DFT results

Calculations on trigonal In$_2$BAs$_3$ (P3m1) with LDA yield a calculated band gap of 0.00 eV.
Calculations on monoclinic DySI (P2$_1$/c) with r²SCAN yield an energy of formation of -2.02 eV per atom.
With PBE, we obtain for rhombohedral MgZnSi$_2$O$_6$ (R3) a calculated band gap of 4.33 eV.
With PBEsol, fully quasi-harmonic, we obtain for tetragonal CaPtAs (I4$_1$md) a mean linear thermal expansion at 300 K in the full quasi-harmonic approximation by PBEsol of 12.2 10⁻⁶/K.
With r²SCAN, we obtain for LaRuC2 (Amm2) a density of 7.20 g/cm³, a cohesive energy of 6.61 eV/atom and a states at Fermi level of 0.36 per eV per atom.
With r²SCAN, we obtain for Th5Sn3 (P63/mcm) a calculated band gap of 0.00 eV.
Calculations on CsPbLuF6 (P-1) with PBE yield a density of 6.59 g/cm³ and a cohesive energy of 4.81 eV/atom.
Calculations on cubic NaRuAlH$_6$ (F$\bar{4}$3m) with r²SCAN yield an energy of formation of -0.15 eV per atom.
Calculations on tetragonal ZrPd (P4/nmm) with PBEsol yield an energy of formation of -0.61 eV per atom. In experiments on ZrPd (Cm), the formation enthalpy is -122.6 kJ/mol (high-temperature mixing calorimetry at 1400 K).
Calculations on trigonal Sc$_2$InN$_3$ (P$\bar{3}$m1) with optB88-vdW yield a calculated smallest direct gap of 2.175 eV.
With r²SCAN, we obtain for tetragonal IrCuBe$_2$ (P4/mmm) a net moment of 0.00 μB per atom.
With GFN1-xTB (tight binding), we obtain for GeSi3 (P3m1) (-1% uniaxial strain along [0001]) a calculated smallest direct gap of 0.693 eV.
With r²SCAN, we obtain for double perovskite Ca$_2$GaTaO$_6$ an electronic permittivity by r2SCAN of 4.19.
With r²SCAN, we obtain for Cd2Al2Te5 (C2) a density of 5.04 g/cm³, an energy above competing phases of 13 meV/atom and a cohesive energy of 2.86 eV/atom.
With LDA, we obtain for orthorhombic KMgZn$_3$AsO$_3$ (Amm2) a calculated band gap of 0.33 eV.
With MACE-MPA-0 (machine-learned potential), we obtain for Ga2BAs2Sb (I-4m2) an elastic constant C44 of 35.10 GPa, a Poisson's ratio (Hill average) of 0.324, a Vickers hardness (empirical estimate) of 3.883 GPa, a longitudinal speed of sound in a polycrystal of 4.269 km/s, a transverse speed of sound in a polycrystal of 2.180 km/s and an elastic Debye temperature of 261.2 K.
Calculations on cubic NbFeCoSi (F$\bar{4}$3m) with PBEsol yield a bulk modulus of 238 GPa.
With VASP (PBEsol with hybrid band edges), we obtain for Mg-doped GaAs (10^16.62 cm⁻³) grown at 600 °C with an anion share of 0.25 a log10 of the holes per cm³ of 16.61, an acceptor level of 0.0203 eV and a supersaturation of -0.390 eV.
Calculations on Sc3SiC4 (Immm) with r²SCAN yield a density of 3.94 g/cm³, an energy above competing phases of 83 meV/atom, a cohesive energy of 6.37 eV/atom and a states at Fermi level of 0.25 per eV per atom.
With PET-OMAD-S (machine-learned potential), we obtain for trigonal Al$_3$P$_2$Sb (P3m1) a volume of 23.0 Å³ per atom.
Calculations on rhombohedral Tl$_2$HgSb$_2$Te$_5$ (R3m) (start: r²SCAN) with GW (G0W0@r2SCAN) yield a calculated band gap of 0.86 eV.
With r²SCAN, we obtain for ScMn3FeIr5 (I41md) a volume of 14.2 Å³ per atom.
With HSE06, we obtain for trigonal NaLiSb$_2$O$_6$ (P$\bar{3}$1m) a calculated least direct gap of 5.22 eV and a density of 4.64 g/cm³.
Calculations on ZrNbSi (P3m1) with MACE-MPA-0 (machine-learned potential) yield an elastic constant C44 of 41.18 GPa, a Poisson's ratio (Hill average) of 0.414, a longitudinal speed of sound in a polycrystal of 4.539 km/s, a transverse speed of sound in a polycrystal of 1.742 km/s and an elastic Debye temperature of 218.7 K.
With r²SCAN, we obtain for NiFe2O4 (Imma) a largest atomic moment of 3.81 μB, a magnetisation of 0.32 T and a lead of parallel spins over the best other order of -277 meV per magnetic atom. In the lab, NiFe2O4 (Fd-3m) shows an ordered moment of 4.73 μB (for Fe, octahedral site, neutron diffraction). In the lab, NiFe2O4 (spinel, Fd-3m) shows a saturation magnetisation of 0.34 T (293 K).
Calculations on monoclinic LiBePdBr$_5$ (Pm) with r2SCAN, of the electrons alone, at long wavelengths yield a birefringence of 0.511 and a refractive index of 1.948.
With PET-OMAD-S (machine-learned potential), we obtain for zinc-blende beryllium sulfide (uniaxial strain ε = -1.5% along [111]) a lowest optical phonon at the zone centre (negative if imaginary) of 577.3 cm⁻¹.
Calculations on Na2SiO3 (Cmc21) with SevenNet-l3i5 (machine-learned potential) yield an energy of formation of -2.36 eV per atom. In experiments on Na2SiO3 (Cmc21), the formation enthalpy is -1561.5 kJ/mol (orthorhombic, 298 K).
Calculations on orthorhombic CsRbPa$_2$Se$_6$ (Amm2) with r2SCANh yield a net moment of 0.00 μB per atom.
Calculations on rhombohedral Eu$_2$NI (R$\bar{3}$m) with r²SCAN yield a bulk modulus of 51 GPa.
With r2SCAN+rVV10, we obtain for tetragonal Na$_8$PdBi$_7$Sb$_2$ (P4/mmm) a width of the clear window above the lowest plasmon of 0.00 eV, a width of the hyperbolic range of photon energy of 1.18 eV, a chroma C* of 3, a lightness L* of 85, a redness a* of 0.00 and a yellowness b* of 3.
With r²SCAN, we obtain for monoclinic FePS (P2$_1$/c) a density of 4.99 g/cm³ and a cohesive energy of 4.17 eV/atom. As measured, it has a density of 4.84 g/cm³ (arsenopyrite type, 298 K, X-ray density).